First-principles data

CeHg3Se2F6 (P321); r²SCAN+D4; density 7.90 g/cm³; energy above the convex hull of competing phases -24 meV/atom
GeS (Cmcm); TPSS (remark: doubtful: it includes the strain energy of another functional's geometry); formation energy from the elements -0.29 eV atom⁻¹; vs measured: GeS (orthorhombic, Pnma): formation enthalpy = -69 kJ/mol
Y2NbTe2S (P-3m1); r2SCAN; formation energy from the elements -1.16 eV atom⁻¹
TaIr7 (Fm-3m); r2SCAN; incompressibility 360 GPa
CaMgOsH6 (F-43m); HSE06; calculated direct gap Eg^dir 4.27 eV
CsLi2Ba2MgF9 (P63/mmc), compare: mixture; LDA against the same mixture; LDA energy relative to the mixture of competing phases 23 meV/atom
body-centered cubic Li, -1.5% equibiaxial strain in (001); r2SCAN; phonon contribution to the basal-plane electrical resistivity at room temperature 10.16 μΩ·cm; phonon contribution to the c-axis resistivity at room temperature 9.586 μΩ·cm; dimensionless electron–phonon coupling λel-ph 0.439; electron MFP at room temperature 12.74 nm; vs measured: unstrained Li (bcc, Im-3m): resistivity = 8.55 μΩ cm (273 K), resistivity = 9.3 μΩ cm (295 K); unstrained Li (phase not stated): electron–phonon coupling constant = 0.25 (point-contact (transport-like) lambda, free-electron model, point-contact spectroscopy)
La2Pt2InPbGe2 (Immm); r2SCAN; density 10.06 g/cm³; energy above the convex hull of competing phases 62 meV/atom; cohesive energy 4.91 eV atom⁻¹; DOS at EF 0.39 per eV per atom
Be2NiSiS4 (Pmn21); PBE; calculated direct gap Eg^dir 1.10 eV
KNa2PO4 (I-42m); HSE06; calculated direct gap Eg^dir 6.50 eV
CrMoN2 (P63/mmc); AM05 (remark: doubtful); volume per atom 8.8 Å³/atom
Li2CuPb (F-43m); r2SCAN; incompressibility 50 GPa
SrRh2P2 (I4/mmm); phonons alone in PBEsol, at 300 K; electronic mean free path ℓ at room temperature 4.4 nm
Hf2WTc2Os (P4/mmm); PBEsol; ρel-ph (T = 300 K, lowest-resistivity direction) 5.48 μΩ·cm; ρ_max/ρ_min over crystal directions 1.28; phonon contribution to the electrical resistivity at 77 K (Ziman formula) 0.84 μΩ·cm; temperature coefficient of the phonon-limited resistivity at room temperature 0.367 % per K; τ_Drude(300 K) 36.1 fs; Drude plasma frequency ωp from PBEsol 4.79 eV
LaAuGe (P63mc), +1.6% uniaxial strain parallel to [0001]; PBEsol; E_strain 1.247 meV/atom; tension-positive uniaxial stress 0.911 GPa
Nb2MoB6 (R-3m); PET-OMAD-S (machine-learned potential); volume per atom 8.9 Å³/atom
NaSnC6 (P-1); r²SCAN+rVV10; energy above the convex hull of competing phases 18 meV/atom; DOS at EF 0.09 per eV per atom
wurtzite HgS (P63mc); PET-OMAD-S (machine-learned potential); volume per atom 25.3 Å³/atom; vs measured: HgS (F-43m): volume = 25.05 Å³/atom (diffraction)
MoO(PO4) (P4/n); r²SCAN+U+rVV10 (remark: the magnetic order is undecided); highest magnetic moment on any atom 0.43 μB; μ0M 0.15 T; energy of the lowest non-ferromagnetic order relative to the ferromagnetic state 0.0 meV per magnetic atom
PbSnS2 (P4/mmm); r²SCAN with spin-orbit coupling; energy gap at the r²SCAN level with spin–orbit interaction 0.00 eV; topologically nontrivial band gap (r2SCAN) 0.00 eV
CaSiBr (P-3m1); r²SCAN+rVV10, for the best-conducting or the mean polarisation; ħω at interband Im ε = 1 (best-conducting or mean polarization) 1.29 eV
Li2CoNiO4 (I-4m2); r2SCAN (remark: doubtful); highest spin moment of any atom 1.379 μB
PbMgF6 (R-3); HSE06; calculated direct gap Eg^dir 5.49 eV
TiHfCO (P4/mmm); PBEsol; ρ0λ averaged over transport directions 8.145 10⁻¹⁶ Ω m²; ρλ perpendicular to the c-axis 7.566 10⁻¹⁶ Ω m²; product of resistivity and electron mean free path along the c direction 9.617 10⁻¹⁶ Ω m²; polycrystalline Poisson's ratio ν (Hill average) 0.246; polycrystalline longitudinal sound velocity 6.864 km/s; vt (polycrystal) 3.985 km/s
Mn2ScOsO6 (R3); r²SCAN+U; density 6.46 g/cm³; energy above the convex hull of competing phases 35 meV/atom
Si, doped with 10^19.9 cm⁻³ Al, grown at 960 °C with 10^−3.5 bar of hydrogen, annealed at 400 °C; r²SCAN; log10 p (cm^-3) 19.90; log10 dopant solubility [cm^-3] 19.46; dopant supersaturation 0.168 eV
TcI2Cl2 (P2/c); r²SCAN+rVV10; volume per atom 30.5 Å³/atom
Cu2NiSn (Cmcm), -0.5% equibiaxial strain in (001); PBE; density of states N(E) averaged over approximately EF ± 0.2 eV 0.457 states/eV per atom; E_strain 0.510 meV/atom; mean in-plane stress (negative in compression) -0.958 GPa
SnGe4Pb (P21); PBEsol; volume per atom 27.3 Å³/atom
ordered KBr0.5Cl0.5 (P4/mmm); PET-OMAD-S (machine-learned potential); G_Hill 8.70 GPa; Hill-averaged Young's modulus 22.09 GPa; maximum zone-centre phonon frequency ω_max of the modelled cell 137.7 cm-1; enthalpy of mixing ΔH_mix from the Fm-3m end members KCl and KBr 8.686 meV/atom; polycrystalline Poisson's ratio ν (Hill average) 0.270; polycrystalline longitudinal sound velocity 3.362 km/s
UB2O6 (Fmm2); r²SCAN+rVV10; density 3.98 g/cm³; cohesive energy 6.79 eV atom⁻¹; vs measured: UB2O6 (C2/c): density = 5.1 g/cm³ (calculated from X-ray cell, X-ray diffraction)
TaWTi2 (F-43m); PBEsol; incompressibility 182 GPa